RbFe4Nb3O12 [P1, no. 1] | r2SCAN+U | computed band gap E_g 1.1 eV
RbMnF6 [Fm-3m, no. 225] | r2SCAN+U | computed band gap E_g 0.7 eV
(001) InGaS3 surface [C2/m, no. 12], t_film = 7.0 Å | PBEsol (remark: doubtful: a label or description may not fit the structure that was computed) | computed band gap E_g 1.4 eV; vs lab value: bulk InGaS3 (P61): band gap = 2.73 eV (imaging spectroscopic ellipsometry)
CsBiF6 [Fm-3m, no. 225] | HSE06 | computed band gap E_g 5.7 eV
A-type La2O3, pressure: 10 GPa | LDA | computed band gap E_g 3.7 eV; vs lab value: La2O3 (P-3m1) at ambient pressure: band gap = 6.0 eV (indirect, approximate)
LuBi(BO3)2 [P2_1, no. 4] | HSE06 | computed band gap E_g 5.2 eV
YMgPt4B4 [C2, no. 5] | r2SCAN | computed band gap E_g 0.0 eV
LaBeB [P-6m2] | r2SCAN | computed band gap E_g 0.0 eV
CaGa [Cmcm], on the lattice of CaSi | PBE | computed band gap E_g 0.0 eV
AlB2-type NbB2, pressure: 4 GPa | PBEsol | computed band gap E_g 0.0 eV; vs lab value: NbB2 (AlB2 type, P6/mmm) at ambient pressure: band gap = 0 eV (a metal, no gap)
NH4PCl4 [P21] | r2SCAN+D4 | computed band gap E_g 4.0 eV
(010) TaNbP2 surface [Imm2, no. 44], t_film = 6.6 Å | HSE06 | computed band gap E_g 0.0 eV
Li2Ca4O5 [P-3m1, no. 164] | an optimally tuned hybrid | computed band gap E_g 6.7 eV
CsCO2N4 [P-1, no. 2] | HSE06 | computed band gap E_g 2.7 eV
Li5Ba [P6/mmm] | PBEsol | computed band gap E_g 0.0 eV
AlGa3N2P2 [P3m1, no. 156], (0001)-plane biaxial strain: +0.8% | LDA | computed band gap E_g 0.0 eV